DFT results

Crystal	Symmetry	Case	Functional	Mean atomic volume [Å³/atom]	measured
La$_2$Pb$_2$S$_3$OCl$_2$	Pm, #6	-	HSE06	31.0	-
ScTi2Ni4Ge4	Immm	-	r²SCAN	14.1	-
Pb$_{16}$PtZr$_{16}$O$_{47}$ (lead platinum zirconium oxide)	P1, #1	-	HSE06	14.9	-
Hg3S2Se	P63mc	at 2 GPa	r²SCAN	26.4	-
NaEu$_3$Ti$_4$O$_{12}$ (sodium europium titanium oxide)	Pm, #6	-	r²SCAN	11.6	-
Na$_3$AmTa$_4$O$_{12}$ (sodium americium tantalum oxide)	Amm2, #38	-	r²SCAN	12.2	-
tetragonal Ni9NdSi2	I4_1/amd	-	r²SCAN	12.1	-
CaPdAu$_2$Ga$_4$ intermetallic	R$\bar{3}$m, #166	-	r²SCAN	19.4	-
BaCu$_4$Ga$_6$ intermetallic	P$\bar{6}$m2, #187	-	r²SCAN	16.8	-
chalcopyrite silver aluminum sulfide	I$\bar{4}$2d, #122	under uniaxial strain of -2% in the [001] direction	vdW-DF-C09	21.0	unstrained AgAlS2 (I-42d): volume 20.80 Å³/atom (diffraction)
WNi8Pt3	Pm	-	r²SCAN	12.4	-
VRh intermetallic	P2/m, #10	-	r2SCAN+SOC	13.4	VRh (P4/mmm): volume 13.58 Å³/atom (diffraction)
Ag$_3$SnTe$_3$ (silver tin telluride)	R$\bar{3}$, #148	-	HSEsol	26.4	-
ZnTi$_2$Te$_4$ (zinc titanium telluride)	Cm, #8	-	r²SCAN	27.4	-
CuSiAsS	R3m, #160	-	r²SCAN	19.0	-
LiMgYAg intermetallic	Pmm2, #25	superlattice with 2/2 periodicity	PET-OMAD-S (machine-learned potential)	20.9	-